Simulation summary

Crystal; Space group; System; experiment; Functional; Result
Ti₂Ni; I4/mmm; ε_biax = -1.2% in the (001) plane; unstrained Ti2Ni (Fd-3m): volume 14.94 Å³/atom (diffraction); HSE; average volume per atom 14.3 Å³ per atom
SrNb8O14; Pbam; neutral O vacancy, site 4h at 0.23 0.68 0.5, O-rich; -; r²SCAN; "defect formation energy without geometry optimisation 5.41 eV; change in net magnetic moment 0.0 μB"
silver indium sulfide; P4̄m2; (001)-oriented surface; -; r²SCAN+rVV10; surface formation energy 0.41 J m⁻²
MnPb; P2₁3; -; -; GGA-PBEsol; "density of states within about 0.2 eV of the Fermi energy 0.916 states/eV per atom; spin polarization near EF -47.45 %; largest local spin magnetic moment μ_spin 3.286 μB"
Ba2ZnTcO6; Fm-3m; -; -; r²SCAN; highest nuclear quadrupole resonance frequency of oxygen 0.875 MHz
Zn₄P₆ON₁₂; I4̄3m; conduction electrons; -; r²SCAN + spin-orbit coupling; "S at carrier concentration 1e+18 cm⁻³ and T = 300 K -567 μV K⁻¹; S at carrier concentration 1e+19 cm⁻³ and T = 300 K -370 μV K⁻¹; S at carrier concentration 1e+20 cm⁻³ and T = 300 K -185 μV K⁻¹; S at carrier concentration 1e+21 cm⁻³ and T = 300 K -50 μV K⁻¹"
beta-K2SO4-type barium orthosilicate; -; carbon substituting for oxygen, Wyck. 4c, x/a = 0.49, y/b = 0.25, z/c = 0.58; -; r²SCAN with HSE06 band edges; "(0/+1) charge transition level above the VBM 2.61 eV; (0/+1) charge transition level below the CBM 3.81 eV; (−1/0) charge transition level above the VBM 3.71 eV; (−1/0) charge transition level below the CBM 2.71 eV"
Ti₂InC MAX phase; -; p-type conduction; -; HSE06 + spin-orbit coupling; "highest power factor normalised by the relaxation time at 600 K 4.9 ×10¹⁰ W/(m K² s); highest power factor normalised by the relaxation time at 900 K 9.3 ×10¹⁰ W/(m K² s)"